r2SCAN gives GaIn4P3Sb2 [Imm2] a wavenumber of the lowest-lying optical phonon at the Brillouin zone centre (negative if imaginary) of 33.68 1/cm, a κl,avg (300 K) of 10.65 W m-1 K-1 and an isotopically pure lattice thermal conductivity κ_pure at 300 K, averaged over x, y and z of 10.72 W m-1 K-1.
optPBE-vdW gives a N-for-O substitution (N_O) in CoHfSr2O6 [I4/mmm] (sublattice concentration 1/18) an electronic DOS in a window of about ±0.4 eV centered on the Fermi energy of 0.352 states/eV per atom, a spin polarization P close to the Fermi level of -53.97 %, a net μ_spin per cell of 4.004 μB and a largest on-site spin moment of 0.818 μB.
r2SCAN predicts that OsHf2H2 [I4/mmm] has an abs(CQ) for H of 0.0097 MHz and a highest NQR transition frequency for H of 0.0073 MHz.
r2SCAN gives LaZn5 on a Ge(111) substrate an interfacial energy of 0.36 J/m^2.
PET-MAD-S 1.6 (machine-learned potential) gives RbLi2Bi [R-3m] a ΔHf of -0.60 eV/atom.
PBEsol predicts that CuAgSrGe2 [I-4m2] has a wavenumber of the lowest-lying optical phonon at the Brillouin zone centre (negative if imaginary) of 53.21 1/cm, a ρph(300 K) in the ab plane of 15.35 μΩ·cm, a phonon-limited resistivity along the c axis at 300 K of 7.946 μΩ·cm, an electron-phonon mass enhancement parameter λ of 0.331 and an electron MFP at 300 K of 11.78 nm.
PBEsol predicts that Al2RhNi [P4/mmm] has a volume of 12.6 Å^3/atom.
r2SCAN+SOC gives electrons in YAgW2O8 [C2/m] a Seebeck coefficient S at T = 600 K and doping concentration 1e+18 cm⁻³ of -761 μV/K, a Seebeck coefficient S at T = 600 K and doping concentration 1e+19 cm⁻³ of -562 μV/K, a Seebeck coefficient S at T = 600 K and doping concentration 1e+20 cm⁻³ of -364 μV/K and a Seebeck coefficient S at T = 600 K and doping concentration 1e+21 cm⁻³ of -162 μV/K.
r2SCAN+U gives MnNaF4 [P21/c] a principal component of the electric field gradient at the sodium site of 1.01 ×10²¹ V/m², a Na quadrupolar asymmetry parameter ηQ of 0.56, an abs(CQ) for Na of 2.54 MHz, a highest NQR transition frequency for Na of 1.34 MHz, a principal component of the electric field gradient at the manganese site of -2.32 ×10²¹ V/m² and a Mn quadrupolar asymmetry parameter ηQ of 0.38.
r2SCAN predicts that ScAgS2 [C2/m] has a mean on-site interatomic force constant (IFC) for Ag of 50 N/m, a mean on-site interatomic force constant (IFC) for Sc of 130 N/m and a mean on-site interatomic force constant (IFC) for S of 120 N/m.
r2SCAN predicts that K2Mg(H2P2O7)2·2H2O [P-1] has an rms displacement of H along the a axis at 298 K of 0.179 Å, an rms displacement of H along the b axis at 298 K of 0.173 Å, a 298 K rms displacement ⟨u_c²⟩^(1/2) of hydrogen atoms of 0.164 Å, an rms displacement of P along the a axis at 298 K of 0.102 Å, an rms displacement of P along the b axis at 298 K of 0.114 Å and a 298 K rms displacement ⟨u_c²⟩^(1/2) of phosphorus atoms of 0.104 Å.
r2SCAN predicts that MgBa2H6 [P-3m1] (for T = 300 K) has a wavenumber below which modes carry 50% of the heat in a polycrystal with 100 nm grains of 65 1/cm and a wavenumber below which modes carry 90% of the heat in a polycrystal with 100 nm grains of 106 1/cm.
PBEsol gives WPbCa2O6 [C2/m] a transverse sound velocity vt of the polycrystalline aggregate of 2.316 km/s and an elastic Debye temperature θD of 321.2 K.
r2SCAN+SOC gives MnMgF4 [C2/c] a magnetocrystalline anisotropy coefficient of 0.14 MJ/m³ and an anisotropy energy E_ani of 0.058 meV per magnetic atom.
r2SCAN predicts that RhMn3S6 [R-3] has an elastic stiffness C15 of -8.3 GPa.
the bands' velocities (r2SCAN, with PBEsol's spin-orbit correction) predicts that Ag2IrSc3 [P-3m1] (spin-orbit: if heavy) has a bare plasma frequency from the r2SCAN functional, after any correction for spin-orbit effects of 4.23 eV.
r2SCAN predicts that Ni2MgCaGe2 [P-3m1] has a hyperbolic spectral bandwidth Δ(ħω) of 0.09 eV and an interband ε2 averaged over 800–2500 nm of 23.
HSE06+SOC gives electrons in TaON [C2/m] a Seebeck coefficient S at T = 300 K and doping concentration 1e+18 cm⁻³ of -601 μV/K, a Seebeck coefficient S at T = 300 K and doping concentration 1e+19 cm⁻³ of -404 μV/K, a Seebeck coefficient S at T = 300 K and doping concentration 1e+20 cm⁻³ of -215 μV/K and a Seebeck coefficient S at T = 300 K and doping concentration 1e+21 cm⁻³ of -65 μV/K.
r2SCAN predicts that MoVY2Si2C [Cm] has a real relative permittivity (n² − k²) at 633 nm of 5.5 and an ε2 at 633 nm of 22.
HSE06 predicts that Si vacancy in petedunnite (CaZnSi2O6) [C2/c] has a charge-state transition level (3-/4-) referenced to the VBM of 5.17 eV and a charge-state transition level (3-/4-) under the CBM of 1.00 eV.
r2SCAN gives B3N2P [I-4m2] a unit-cell parameter a of 2.785 Å, a c lattice constant of 11.87 Å, a crystal density of 3.299 g cm⁻³, a mean nearest-neighbour distance of 1.676 Å, a smallest first-neighbour distance of phosphorus of 1.862 Å and a d_max from P to its first coordination shell of 1.862 Å.
r2SCAN predicts that Nb3Rh2Pt [P4/mmm] has a L* of 84, a CIELAB a* of -2, a b* (CIELAB color) of 4 and a metric chroma C*ab of 5.
r2SCAN gives Sc2Zn [Pnma] a worst-axis ρ0λ of 62.3 ×10⁻¹⁶ Ω m².
HSE06+SOC predicts that holes in GaHgSbTe [R3m] has a Seebeck coefficient S at T = 600 K and doping concentration 1e+18 cm⁻³ of -25 μV/K, a Seebeck coefficient S at T = 600 K and doping concentration 1e+19 cm⁻³ of 173 μV/K and a Seebeck coefficient S at T = 600 K and doping concentration 1e+20 cm⁻³ of 119 μV/K.
r2SCAN gives Ga3AlN4 [P3m1] (-1.6% uniaxial strain along [0001]) a calculated smallest valence-to-conduction band gap at the same k-point of 2.852 eV. In experiments on Ga3AlN4 (alloy, P63mc), the band gap is 3.95 eV (film, 106 nm, 300 K, spectroscopic ellipsometry).
r2SCAN+rVV10 with HSE06 band edges gives Co in an interstitial position (Co_i) in 2H-WSe2 a zero-phonon energy for hole capture at a centre of charge 0 of 0.77 eV, a relaxation energy for hole capture in charge state 0 of 0.17 eV, a ⟨ħω⟩ (h⁺ capture, initial q = 0) of 29 meV, a lower bound to the Huang-Rhys S factor for hole capture at a centre in charge state 0 of 6.0, a classical activation barrier to radiationless hole capture at a centre of charge 0 of 0.51 eV and a PL band maximum ħω_max for radiative capture of a VBM hole in charge state 0 of 0.60 eV.
r2SCAN gives Ga3RhCa3Ge2 [P-62m] a mean atoms-in-molecules (AIM) charge on Ca of 1.34 e, a mean atoms-in-molecules (AIM) charge on Rh of -1.18 e, a mean atoms-in-molecules (AIM) charge on Ga of -0.06 e and a mean atoms-in-molecules (AIM) charge on Ge of -1.32 e.
r2SCAN+rVV10 predicts that AgTlCsCl3 [P21/m] has a hull distance of 51 meV per atom, a cohesive energy (E_coh) of 3.07 eV/atom, a crystal density of 4.45 g cm⁻³ and a ΔHf (incl. SOC) of -1.336 eV/atom.
r2SCAN predicts that RhAgF6 [P21/c] has a width of the fully spin-polarized energy window below the VBM of 0.32 eV and an E_CBM(opposite spin) − E_CBM of 2.05 eV.
r2SCAN and HSE06 predicts that CoLi2GeS4 [Pc] has an effective e33 along the optimum direction of 0.19 C/m², an effective d33 along the optimum direction of 3.6 pC/N, a max. shear d coefficient of 5.8 pC/N, a hydrostatic charge coefficient dh (absolute value) of 0.5 pC/N, a maximum longitudinal g coefficient of 56.4 mV m/N and a largest squared thickness coupling factor of 0.7 %.
r2SCAN gives SrNiPt [P63/mmc] a mean Sr Bader volume of 18.3 Å³, a mean Ni Bader volume of 17.7 Å³ and a mean Pt Bader volume of 28.8 Å³.
r2SCAN+rVV10 gives RhLa2S [Cmcm] a Drude plasma energy ħΩ_p of 3.53 eV, a square root of the mean-square Fermi velocity of 4.55 ×10⁵ m/s, an electrical resistivity times electron MFP of 19.5 ×10⁻¹⁶ Ω m², a smallest intraband plasma frequency of 1.21 eV, a Drude plasma energy (maximum over directions) of 4.35 eV and a resistivity–mean free path product along the best axis of 13.4 ×10⁻¹⁶ Ω m².